Computed values

According to a learned potential, harmonic, on a structure that the potential relaxed and DFT didn't, Bi2O3 (P21/c, No. 14) has an upper edge divided by lower edge of the lowest-frequency gap in the phonon spectrum computed with a machine-learning force field (1 without a gap) of 1, a zero-point energy from a machine-learned potential of 44.9 meV atom⁻¹ and a harmonic lattice entropy at 298 K from ML force field phonons of 151.0 J/(mol K). In the lab, Bi2O3 (monoclinic, P21/c) shows a standard entropy of 151.5 J/(mol K) (298 K).
According to r²SCAN+rVV10, harmonic, B3AsSe2 (R3m, No. 160) has a r2SCAN ratio of the top to the bottom of the first phonon gap (1 if gapless) of 1.62, a zero-point energy (ZPE) calculated with r2SCAN of 77.3 meV atom⁻¹ and a phonon entropy at 298 K calculated with r2SCAN of 108.0 J/(mol K).
According to r2SCAN meta-GGA, Ta8Mn (I4/mmm, No. 139) has a hull distance of 62 meV atom⁻¹, a cohesive energy Ec of 7.41 eV/atom, a density of states at the Fermi level of 1.10 per eV per atom, a bare linear specific-heat coefficient γb of 23.22 mJ/(mol K²), a mass per unit volume of 15.85 g/cm³ and a DFT+SOC formation energy of 0.022 eV/atom.
At the DFT-LDA level, hexagonal NbB2 shows a wavenumber of the lowest-lying optical phonon at the Brillouin zone centre (negative if imaginary) of 439.1 1/cm, an average linear thermal expansion coefficient at 300 K of 5.396 ppm/K, an in-plane (⊥ c) coefficient of linear thermal expansion at 300 K of 3.038 ppm/K, a c-axis coefficient of thermal expansion (CTE) at 300 K of 10.11 ppm/K, a macroscopic Grüneisen parameter at 300 K of 1.688 and a Cp (300 K) of 49.08 J/(mol K). Measurements on it find a linear thermal expansion coefficient of 8 10⁻⁶/K (300 to 1300 K), a linear thermal expansion coefficient of 5.51 10⁻⁶/K (polycrystal, in the basal plane, 298 to 1023 K, high-temperature X-ray diffraction), a linear thermal expansion coefficient of 9.21 10⁻⁶/K (polycrystal, along c, 298 to 1023 K, high-temperature X-ray diffraction) and a heat capacity of 47.78 J/(mol K).
According to PBEsol+DMFT, NbNiCuAl (P-6m2, No. 187) has an electronic specific heat coefficient of 5.472 mJ/(mol K²).
At the r²SCAN+rVV10 level, BaMgP2 (Cm, No. 8) shows a hull distance of 106 meV atom⁻¹, a cohesive energy Ec of 3.77 eV/atom, a density of states at the Fermi level of 0.18 per eV per atom, a bare linear specific-heat coefficient γb of 1.72 mJ/(mol K²) and a mass per unit volume of 3.71 g/cm³.
According to r²SCAN+U, CeU2O6 (Immm) has a hull distance of 13 meV atom⁻¹, a density of states at the Fermi level of 0.24 per eV per atom, a bare linear specific-heat coefficient γb of 5.22 mJ/(mol K²), a mass per unit volume of 9.66 g/cm³ and a total DOS at the Fermi energy calculated with SOC of 0.34 per eV per atom.
At the r2SCAN meta-GGA level, Nd2S3 (Pnma, No. 62) shows a phonon entropy Sph(50 K) of 15.5 J/(mol K), a phonon entropy Sph(100 K) of 52.0 J/(mol K), a phonon entropy Sph(200 K) of 116.0 J/(mol K), a phonon entropy Sph(298 K) of 160.5 J/(mol K), a phonon entropy Sph(600 K) of 244.5 J/(mol K) and a phonon entropy Sph(1000 K) of 307.5 J/(mol K). In the lab, it shows a standard entropy of 185.4 J/(mol K) (orthorhombic, 298 K).
According to r2SCAN meta-GGA, ScRhF6 (R-3, No. 148) has a phonon entropy Sph(50 K) of 11.2 J/(mol K), a phonon entropy Sph(100 K) of 45.6 J/(mol K), a phonon entropy Sph(200 K) of 117.6 J/(mol K), a phonon entropy Sph(298 K) of 176.8 J/(mol K), a phonon entropy Sph(600 K) of 301.6 J/(mol K) and a phonon entropy Sph(1000 K) of 400.0 J/(mol K).
At the r2SCAN meta-GGA level, HfTaCu (P4/nmm, No. 129) shows a hull distance of 52 meV atom⁻¹, a cohesive energy Ec of 6.14 eV/atom, a density of states at the Fermi level of 0.78 per eV per atom, a bare linear specific-heat coefficient γb of 5.55 mJ/(mol K²), a mass per unit volume of 13.66 g/cm³ and a DFT+SOC formation energy of -0.070 eV/atom.
At the PBEsol+DMFT level, 1T-NbTe2 (P-3m1, No. 164) shows an electronic specific heat coefficient of 5.637 mJ/(mol K²). As measured, NbTe2 (C2/m) has a Sommerfeld coefficient of 3 mJ/(mol K²).
According to r²SCAN+U, Ce(HCO2)3 (R3m, No. 160) has a phonon entropy Sph(50 K) of 16 J/(mol K), a phonon entropy Sph(100 K) of 61 J/(mol K), a phonon entropy Sph(200 K) of 150 J/(mol K), a phonon entropy Sph(298 K) of 214 J/(mol K), a phonon entropy Sph(600 K) of 358 J/(mol K) and a phonon entropy Sph(1000 K) of 489 J/(mol K).
At the r²SCAN+rVV10 level, BaAg2GeSe2S2 (C2, No. 5) shows a Cv(50 K) of 87.2 J/(mol K), a Cv(100 K) of 139.2 J/(mol K), a Cv(200 K) of 176.8 J/(mol K), a Cv(298 K) of 188.0 J/(mol K), a Cv(600 K) of 196.8 J/(mol K) and a Cv(1000 K) of 198.4 J/(mol K).
According to a learned potential, quasi-harmonic to first order, at constant pressure, on a structure that the potential relaxed and DFT didn't, Na4NiO4 (P-1, No. 2) has a heat capacity at constant pressure at 300 K by a learned potential of 194.4 J/(mol K).
At the r2SCAN meta-GGA level, Sr2Cu3Ga (Fmmm, No. 69) shows a hull distance of 67 meV atom⁻¹, a cohesive energy Ec of 3.16 eV/atom, a density of states at the Fermi level of 0.59 per eV per atom, a bare linear specific-heat coefficient γb of 8.28 mJ/(mol K²) and a mass per unit volume of 5.20 g/cm³.
According to r²SCAN+rVV10, Al2O3-SiO2-ZrO2 glass (molar ratio 44.9:40.6:14.5) (remark: a learned potential made the glass) has a vibrational entropy S_vib at 300 K of 1.68 k_B per atom and a zero-point vibrational energy of 92.7 meV atom⁻¹.
According to r²SCAN+rVV10, ZnO-SnO2-Al2O3 glass (molar ratio 70.5:25.9:3.6) (remark: a learned potential made the glass) has a vibrational entropy S_vib at 300 K of 2.60 k_B per atom and a zero-point vibrational energy of 63.2 meV atom⁻¹.
At the r2SCAN meta-GGA level, Zr2Ga (P-62m, No. 189) shows a hull distance of 27 meV atom⁻¹, a cohesive energy Ec of 5.24 eV/atom, a density of states at the Fermi level of 0.67 per eV per atom, a bare linear specific-heat coefficient γb of 4.77 mJ/(mol K²) and a mass per unit volume of 6.75 g/cm³.
According to r²SCAN, harmonic, at constant volume, ScPtZn (Cmcm, No. 63) has an isochoric heat capacity at 298 K from r2SCAN harmonic lattice dynamics of 71.1 J/(mol K).
According to r2SCAN meta-GGA, HfRu4Zn2Ge (P4/mmm, No. 123) has a hull distance of 89 meV atom⁻¹, a cohesive energy Ec of 5.11 eV/atom, a density of states at the Fermi level of 0.73 per eV per atom, a bare linear specific-heat coefficient γb of 13.76 mJ/(mol K²), a mass per unit volume of 11.45 g/cm³ and a DFT+SOC formation energy of -0.318 eV/atom.
At the PET-MAD, harmonic, at constant volume, on a structure that the potential relaxed and DFT didn't level, Ag4NiTe4 (P-1, No. 2) shows a harmonic heat capacity at 298 K by a learned potential of 219.6 J/(mol K).
At the PBEsol+DMFT level, IrAgPtNiAl4 (Pmmm) shows an electronic specific heat coefficient of 5.672 mJ/(mol K²).
At the r2SCAN meta-GGA level, PdAg6Au (P-6m2, No. 187) shows a hull distance of 14 meV atom⁻¹, a cohesive energy Ec of 3.15 eV/atom, a density of states at the Fermi level of 0.24 per eV per atom, a bare linear specific-heat coefficient γb of 4.40 mJ/(mol K²), a mass per unit volume of 11.62 g/cm³ and a DFT+SOC formation energy of -0.056 eV/atom.
According to r2SCAN meta-GGA, filled skutterudite SrFe4Sb12 has a mass-specific heat capacity at 300 K of 0.235 J/g·K and a Cel of 3 J/(mol K).